Calculated properties

compound & space group & system & theory & average volume per atom [Å³/atom] & measured \\
\hline
Sc2O3 & Pbca & - & PBEsol & 11 & Sc2O3 (Ia-3): volume 11.80 Å³/atom (diffraction) \\
CoAlCrBSe6 & P-1 & - & r²SCAN+rVV10 & 20 & - \\
Y$_{2.5}$Zr$_{2.5}$Ge$_{3}$ & P6$_{3}$/mcm & substitutionally disordered alloy & r2SCAN & 22 & - \\
Sc3TiN4 & Cmmm & - & HSE06 & 11 & - \\
Cu$_{2}$InAlSe$_{3}$S & P1 & - & HSE06 & 22 & - \\
Ca$_{6}$Ag$_{16}$N & Im-3m & - & r2SCAN & 20 & volume 20.36 Å³/atom (diffraction) \\
BaPdTeO6 & P312 & - & r2SCAN & 15 & - \\
La$_{3}$ScS$_{6}$ & P2$_{1}$/m & - & r²SCAN+rVV10 & 25 & - \\
Ag$_{2}$InAlSe$_{4}$ & I-4 & - & r2SCAN & 26 & - \\
Te & R-3 & at a pressure of 2 GPa & PBEsol & 31 & Te (P3221) at ambient pressure: volume 33.77 Å³/atom (diffraction) \\
Pb & Fm-3m & - & optB86b-vdW & 31 & volume 30.32 Å³/atom (diffraction) \\
CaSn$_{2}$Br$_{6}$ & C2/m & - & r²SCAN+rVV10 & 31 & - \\
Sr$_{2}$TeBr$_{2}$ & R-3m & - & SCAN+rVV10 & 37 & - \\
TiCoGe & P-62m & (0001) in-plane biaxial strain of +2.4% & PET-OMat-S (machine-learned potential) & 14 & - \\
BaGeS$_{2}$ & Pm & - & PBEsol & 25 & - \\
RbTiP$_{2}$O$_{7}$ & P2$_{1}$/c & - & r²SCAN+U & 14 & - \\
Sc$_{2}$SbS & R-3m & - & PET-OMat-S (machine-learned potential) & 21 & - \\
Tl$_{2}$MnTe$_{2}$ & R-3m & - & HSE06+D3 & 29 & - \\
ScRhPtIn & I-4m2 & - & LDA & 16 & - \\
beta-MoNi$_{4}$ & - & - & r2SCAN & 11 & volume 11.66 Å³/atom (diffraction) \\
corundum-type In$_{2}$S$_{3}$ & - & - & WC & 22 & volume 21.83 Å³/atom (diffraction) \\
Ba$_{6}$Bi$_{3}$N$_{2}$ & I4/mmm & ε_[110] = -2%, uniaxial & PET-MAD-S 1.6 (machine-learned potential) & 37 & - \\
Sr$_{3}$Ga$_{2}$Ge$_{4}$O$_{14}$ & P321 & - & PBEsol & 13 & - \\
hexagonal FeGe & P6/mmm & ε_[0001] = -1.5%, uniaxial & PBEsol & 14 & unstrained FeGe (P213): volume 12.89 Å³/atom (diffraction) \\
Sr$_{2}$CaPbTe$_{4}$ & P2/m & - & LDA & 33 & - \\
Y$_{2}$In$_{2}$Se$_{5}$S & Cm & - & LDA & 27 & - \\
Ga$_{2}$S$_{3}$ & R-3 & - & PBEsol & 19 & Ga2S3 (Cc): volume 21.34 Å³/atom (294 K, diffraction) \\
Pb2Sn2TeSSe2 & Cm, #8 & 2/2 superlattice & r²SCAN+rVV10 & 29 & - \\
RuOI$_{2}$ & Immm & - & r²SCAN+rVV10 & 24 & - \\
NaHf$_{3}$Zr$_{6}$Al$_{6}$C$_{12}$Bi$_{2}$ & P-3m1 & - & r2SCAN & 14 & - \\
MgHg5S6 & R32 & - & r2SCAN & 25 & - \\
In$_{2}$AlSb$_{3}$ & P3m1 & - & HSE12 & 33 & - \\